Measured properties

- Cu3Se2 (P-421m, 10 atoms per cell, diffraction): volume of the conventional unit cell (experimental) 175.6 Å³, or 17.56 Å³ per atom
- SnH3CCl3 (Pnma, Z = 4, 293 K, diffraction): volume of the conventional unit cell (experimental) 652.2 Å³, or 20.38 Å³ per atom